Simulation summary

| formula | space group | system | method | remark | result | expt. |
|---|---|---|---|---|---|---|
| orthorhombic BiCuO2 | Immm | - | r²SCAN | - | highest polar LO phonon frequency 692 cm-1 | - |
| Rh2MnSi | Fm-3m | - | r²SCAN | - | bare conduction-electron plasma energy Ep 4.77 eV; lowest-energy plasmon 17.50 eV; solar absorptance αs (opaque) 51 %; luminous transmittance of a 10 nm thick film 31 %; average interband dielectric loss factor ε″ over the 800–2500 nm band 17 | - |
| Fe2Rh3Ir4 | C2/m | - | r²SCAN | - | ⟨q_Bader⟩(Fe) 0.71 e; ⟨q_Bader⟩(Rh) -0.17 e; ⟨q_Bader⟩(Ir) -0.23 e | - |
| monoclinic Y6P2TeS3 | C2/m | - | r²SCAN | - | normalized first moment of the occupied Te 5p projected density of states about EF -4.42 eV; number of 3p electrons per sulfur atom in filled states 4.7; normalized first moment of the occupied S 3p projected density of states about EF -5.30 eV | - |
| Cs2VBr4Cl2 | Fmmm | - | r2SCAN+U+rVV10 | - | V local moment 1.01 μB | - |
| TmGeO | R-3m | (0001) surface | r²SCAN | - | E_surf 1.20 J m-2 | - |
| triclinic Ce3CI5 | P-1 | (010) slab, terminated by I over I and CeI | r²SCAN | - | direction-averaged surface stress (tensile positive) 0.0 N/m | - |
| orthorhombic PtCr2O6 | Pnnm | - | r2SCAN+U | - | bulk modulus B 167 GPa | - |
| ZnSSe (Se content 68.75%)/HgMgS (Hg content 56.25%) heterostructure, coherently strained to (001)-oriented GaAs | - | - | HSE06+SOC | - | conduction band offset Ec(Hg0.5625Mg0.4375S) − Ec(ZnS0.3125Se0.6875) -1.075 eV; valence band offset Ev(ZnS0.3125Se0.6875) − Ev(Hg0.5625Mg0.4375S) 0.378 eV; theoretical Eg(ZnS0.3125Se0.6875) 2.455 eV; theoretical Eg(Hg0.5625Mg0.4375S) 1.757 eV | - |
| monoclinic Ba5SrO6 | C2/m | La_Sr | HSE06 | - | transition level ε(+/0) measured from the VBM 3.48 eV; transition level ε(+/0) measured down from the CBM 0.00 eV | - |
| cubic perovskite RbPbCl3 | Pm-3m | - | r2SCAN+rVV10 | has imaginary modes; without LO-TO splitting | top zone-centre optical mode 148 cm-1 | - |
| tetragonal Rb2TlCdF6 | I4/m | - | r²SCAN | - | minimum cadmium–fluorine bond distance d_min 2.21 Å; minimum thallium–fluorine bond distance d_min 2.36 Å; minimum rubidium–fluorine bond distance d_min 2.91 Å | - |
| orthorhombic CaYZn10 | Pmmm | - | r²SCAN | - | bulk modulus B 82 GPa | - |
| orthorhombic Tl2Sr3O6 | Pbam | - | r2SCAN shifted to the HSE06 gap | - | long-wavelength limit of the optical refractive index n∞ 2.17; ε∞ 4.69; real part of the complex refractive index at 589 nm 2.35; optical anisotropy Δn in the long-wavelength limit 0.057; birefringence at 589 nm 0.109; direct absorption edge (α = 1 μm⁻¹) 2.38 eV | - |
| hexagonal Hf2RhAl3 | P6_3/mmc | - | r²SCAN | - | interband ε2 at 0.5 eV 49; interband ε2 at 0.75 eV 37; interband ε2 at 1 eV 33; interband ε2 at 1.25 eV 27; interband ε2 at 1.5 eV 23; interband ε2 at 2 eV 20 | - |
| Cmcm MgTi2O5(110) on Pca21 ZrO2(100) | - | - | r2SCAN+rVV10 with HSE06 band edges | - | valence band offset Ev(MgTi2O5) − Ev(ZrO2) -0.0161 eV; conduction band offset Ec(MgTi2O5) − Ec(ZrO2) -1.07 eV | - |
| triclinic C18H4F4N4S4 | P-1 | - | r2SCAN+D4 | - | volume per atom 12.1 A^3/atom | volume = 12.15 Å³/atom (93 K, diffraction) |
| orthorhombic Ta3O7F | Cmmm | (310) slab | r²SCAN | may be polar | E_surf 1.22 J m-2 | - |
| CsAlBr4 | Pnma | electrons | HSE06+SOC | - | thermoelectric power at 600 K and a carrier density of 1e+18 cm⁻³ -457 uV/K; thermoelectric power at 600 K and a carrier density of 1e+19 cm⁻³ -263 uV/K; thermoelectric power at 600 K and a carrier density of 1e+20 cm⁻³ -101 uV/K | - |
| Hg2PaBr4 | C2/m | - | r2SCAN+rVV10 | - | centre of gravity of the occupied Br 4p states with respect to the top of the valence band -3.62 eV | - |
| Pb2Sb2O7 | Ima2 | electrons | HSE06+SOC | - | thermoelectric power at 300 K and a carrier density of 1e+18 cm⁻³ -492 uV/K; thermoelectric power at 300 K and a carrier density of 1e+19 cm⁻³ -299 uV/K; thermoelectric power at 300 K and a carrier density of 1e+20 cm⁻³ -135 uV/K; thermoelectric power at 300 K and a carrier density of 1e+21 cm⁻³ -37 uV/K | - |
| cubic In7GeIrO8 | F-43m | - | r²SCAN | - | bulk modulus B 134 GPa | - |
| orthorhombic Ba2Ga3Sn | Pmm2 | - | r²SCAN | - | ΔEf -0.64 eV/atom | - |
| trigonal Y2CI2 | P-3m1 | - | HSE06+D3 | - | lattice parameter a 3.840 Å; c-axis length 10.64 Å; density 5.422 g cm⁻³; average nearest-neighbor distance 2.778 Å; average layer-to-layer distance 10.64 Å | a = 3.922, c = 10.404 Å |
| cubic Fe7Pt | Im-3m | - | r²SCAN | - | interband ε2 at 3 eV 14; interband ε2 at 5 eV 4.6 | - |
| triclinic Bi2CuCoO6 | P-1 | - | r2SCAN+U+rVV10 | - | theoretical energy band gap 0.37 eV | - |
| monoclinic CsRbMgPb | P2_1/m | - | r2SCAN+SOC | - | magnitude of the valence-band spin splitting 0.00 meV; valence-band linear Rashba/Dresselhaus spin-splitting coefficient 0.00 eV Å; magnitude of the conduction-band spin splitting 0.00 meV; conduction band spin splitting parameter αc 0.00 eV Å | - |
| monoclinic Sr6AlIr2O12 | C2/m | T = 600 K | r²SCAN | - | Λ_median of heat-carrying phonons 16 nm; median group speed of heat-conducting phonon modes 3.1 km s⁻¹; median phonon scattering time for heat-carrying modes 4.1 ps | - |
| monoclinic Sc2Ti3Co2 | C2/m | - | r²SCAN | - | plasma energy 1.82 eV; RMS Fermi velocity 1.59 ×10⁵ m/s; resistivity–mean free path product (ρλ) 25.0 ×10⁻¹⁶ Ω m²; lowest plasma frequency ωp 1.38 eV; highest plasma frequency ωp in any direction 2.14 eV; ρ0λ along the best axis 18.5 ×10⁻¹⁶ Ω m² | - |
| triclinic BiCoF6 | P-1 | - | r2SCAN+U | without LO-TO splitting | top zone-centre optical mode 554 cm-1 | - |
| TeS2 | C2 | +2.4% biaxial strain in the (100) plane | evGW0@PBEsol | - | theoretical energy band gap 1.63 eV | - |
| VF2 | P42/mnm | at 600 K | r2SCAN+U | - | lattice thermal conductivity κL 6.0 W m⁻¹ K⁻¹; lattice thermal conductivity κ_pure of isotopically pure material 6.0 W m⁻¹ K⁻¹; polycrystalline lattice thermal conductivity (100 nm grain size) 5.2 W m⁻¹ K⁻¹; lattice contribution to the thermal diffusivity 1.9 mm²/s; CV per unit volume 3.16 MJ/(m³ K); heat-capacity-weighted anharmonic linewidth-to-frequency ratio in percent 3.7 | - |